DFT results

Se3SmYb (Cmcm) by r2SCAN+rVV10 → elastic constant (C44) 19.0 GPa, elastic constant (C55) 27.6 GPa, elastic constant (C66) 29.5 GPa
delta-GeS2 (I41/acd) by r2SCAN and r2SCAN+rVV10 → highest polar longitudinal frequency 433 cm-1
Au10InSn (C2/m) by optB88-vdW (remark: doubtful: it includes the strain energy of another functional's geometry) → formation energy -0.04 eV per atom
ZrSe3 (P21/m), on the r2SCAN+rVV10 structure by HLE17 → theoretical least direct gap 1.01 eV
Mg2MnO6V (P1) by r2SCAN+U and HSE06 → highest polar longitudinal frequency 823 cm-1
LaMg3P3 (R-3) by DFT-r2SCAN → nearest neighbours (Mg–P) 2.56 Å, nearest neighbours (La–P) 3.00 Å
silver(I) oxide (R-3m) by r2SCAN+rVV10 → theoretical band gap 0.00 eV; vs experiment: Ag2O (Pn-3m): band gap 1.4 eV
SnBi4Sb4Se (I4) by r2SCAN+rVV10 → magnetic moment 0.00 μB per atom
gamma′-GaSe (R-3m), at 300 K by r2SCAN+rVV10 → lattice thermal conductivity (a) 22 W/(m K), lattice thermal conductivity (b) 22 W/(m K), lattice thermal conductivity (c) 1.8 W/(m K); vs experiment: GaSe (P-6m2): thermal conductivity 2 W/(m K) (single crystal, along c, 300 K, read from curves of Guseinov & Rasulov 1966); GaSe (phase not stated): thermal conductivity 9 W/(m K) (in the basal plane)
CaS7Y4 (Cm) by r2SCAN shifted to the HSE06 gap → refractive index at 589 nm (at 34° from c) 2.50, refractive index at 589 nm (at 19° from a) 2.58, refractive index at 589 nm (along b) 2.63
BeHgSe2 (I-42d), Se self-interstitial by r2SCAN with HSE06 band edges → zero phonon line (electron capture at charge +1) 1.20 eV, relaxation energy (electron capture at charge +1) 0.48 eV, mean phonon energy (electron capture at charge +1) 24 meV, classical barrier to nonradiative capture (electron capture at charge +1) 0.27 eV, emission peak if radiative (electron capture at charge +1) 0.72 eV, emission width at 300 K (electron capture at charge +1) 0.38 eV
ordered HfNiSn0.5Ge0.5 (Pm) by DFT-r2SCAN → electrons per atom (filled shells, Hf 5d) 3.1, band centre from the valence band top (filled shells, Hf 5d) -2.29 eV, electrons per atom (filled shells, Ni 3d) 8.8, band centre from the valence band top (filled shells, Ni 3d) -2.24 eV, electrons per atom (filled shells, Sn 5s) 1.3, band centre from the valence band top (filled shells, Sn 5s) -7.92 eV
Al4MoNbPt2 (Pmm2), neutral Pt vacancy (next to 6 Al, 2 Mo, 2 Nb and 2 Pt), 32-site supercell by DFT-r2SCAN → density of states within about 0.4 eV of the Fermi level 0.511 states/eV per atom
Ag7Sn (Fm-3m) by r2SCAN+rVV10 → shear modulus 31 GPa, Young's modulus 84 GPa
La8P3S5 (R-3m) by r2SCAN+rVV10 → plasma frequency 4.28 eV, rms Fermi velocity 6.74 ×10⁵ m/s, resistivity times mean free path 18.9 ×10⁻¹⁶ Ω m², lowest plasma frequency 4.21 eV, highest plasma frequency 4.32 eV, resistivity times mean free path along best axis 18.6 ×10⁻¹⁶ Ω m²
YMg2SbO6 (R3) by DFT-r2SCAN → lowest optical phonon at the zone centre (negative if imaginary) 174.5 cm⁻¹, mean electronic relative permittivity 3.542, long-wavelength refractive index (mean over directions) 1.882, birefringence (extraordinary less ordinary index) -0.026
Br12FeZr6(3-1-21) slab (R-3) by r2SCAN+rVV10 → surface energy 0.24 J/m²
BaLaZn2 (P4/mmm) by DFT-r2SCAN → states at the Fermi level 0.61 per eV per atom
Co14Au (P42/mnm), (001) surface by DFT-r2SCAN → work function 4.56 eV
B10Dy3Fe2 (P2/m) by DFT-r2SCAN → bulk modulus 185 GPa
CCoSi2WY2 (Cm) by DFT-r2SCAN → plasma frequency 2.50 eV, rms Fermi velocity 2.58 ×10⁵ m/s, resistivity times mean free path 21.7 ×10⁻¹⁶ Ω m², lowest plasma frequency 2.28 eV, highest plasma frequency 2.69 eV, resistivity times mean free path along best axis 19.6 ×10⁻¹⁶ Ω m²
Ba2BiGaPd6 (C2/m) by DFT-r2SCAN → mean Bader charge (Ba) 1.34 e, mean Bader charge (Pd) -0.50 e, mean Bader charge (Ga) 0.40 e, mean Bader charge (Bi) -0.07 e
Pt3ScZn2 (P-3m1) by DFT-r2SCAN → theoretical band gap with spin-orbit coupling 0.00 eV
Cu2NbRh2W (Imm2) by HSEsol → density of states within about 0.2 eV of the Fermi level 0.724 states/eV per atom
ordered Hf0.25Zr0.75Br2 (R3m) by SevenNet-0+D3(BJ) (machine-learned potential) → lowest optical phonon at the zone centre (negative if imaginary) 27.91 cm⁻¹
Ti3P (I-4) by DFT-r2SCAN → formation energy -0.91 eV per atom
ordered GeSe0.75S0.25 (P-1), holes by r2SCAN + SOC (remark: The undoped crystal's own electrons and holes change the coefficient by 10 μV/K or more up to 10¹⁸ per cm³ at 900 K, and the second set's often at heavier doping and lower temperature too. Those values hang on the gap, and on giving electrons and holes the same relaxation time. r2SCAN usually makes a gap too narrow. HSE06 gives these bands a gap of 1.43 eV) → highest power factor over relaxation time (300 K) 11 ×10¹⁰ W/(m K² s), highest power factor over relaxation time (600 K) 30 ×10¹⁰ W/(m K² s), highest power factor over relaxation time (900 K) 48 ×10¹⁰ W/(m K² s)
O8Pb6Si (F-43m) by r2SCAN+rVV10 → formation energy -1.62 eV per atom
HfO4Rb4 (P21/c) by DFT-r2SCAN → density 4.73 g/cm³, energy above competing phases -73 meV/atom, cohesive energy 4.53 eV/atom
Na2CrUS4 (P2/m) by DFT-r2SCAN → site moments (Cr) 3.42 μB, site moments (U) 2.05 μB
Bi2GaSr (P4/nmm) by r2SCAN+rVV10 → permittivity at 633 nm (ε1) 12, permittivity at 633 nm (ε2) 22
rhombohedral LiCoO2(0001) with a hexagonal Co(0001) overlayer by r2SCAN+rVV10 → shortest distance across 2.60 Å, interface dipole 2.88 eV